Simulation summary

niobium oxydibromide (NbOBr₂) (space group C2) by r2SCAN+rVV10 -> elastic modulus c44 23.4 GPa, elastic modulus c55 18.4 GPa, elastic modulus c66 12.8 GPa, elastic modulus c15 -4.0 GPa, elastic modulus c25 -0.8 GPa, elastic modulus c35 -15.5 GPa
rhombohedral lanthanum aluminum oxide by LAK -> K_0 196 GPa; vs experiment: bulk modulus = 195.8 GPa (average of Carpenter et al.'s measured elastic constants)
Cd2FeSbO6 (space group R3) by DFT (r2SCAN) -> maximum on-site magnetic moment 3.89 Bohr magnetons, net magnetization 0.00 T, energy by which FM order is favored over the best competing order -10 meV per magnetic atom
Hf₄Al₂CN (space group P-3m1) by DFT (r2SCAN) -> calculated density 10.26 g/cm^3, energy relative to competing phases 55 meV per atom, DOS at the Fermi level 0.37 per eV per atom
Ba₂CoCuN (space group P4/mmm) by DFT (r2SCAN) -> ε_2^inter(3 eV) 7.9, ε_2^inter(5 eV) 2.9
dirhodium trioxide (Rh₂O₃) (space group Pbcn), T/K = 300 by DFT (r2SCAN) -> a-axis κ_ph within one 100 nm crystallite 19 W m⁻¹ K⁻¹, b-axis κ_ph within one 100 nm crystallite 22 W m⁻¹ K⁻¹, c-axis κ_ph within one 100 nm crystallite 24 W m⁻¹ K⁻¹
Sr₄PtAg (space group P4/mmm) by DFT (r2SCAN) -> real part of the dielectric function at 633 nm -13, absorptive part ε_2 of the complex permittivity for 633 nm light 11
AgPd₂Te₂ (space group C2/m) by DFT (r2SCAN) -> shear modulus μ 10.4 GPa, Young modulus 29.2 GPa, lateral contraction ratio ν 0.41, calculated density 8.72 g/cm^3, bulk modulus (K) 33.7 GPa, universal anisotropy factor A_U 3.3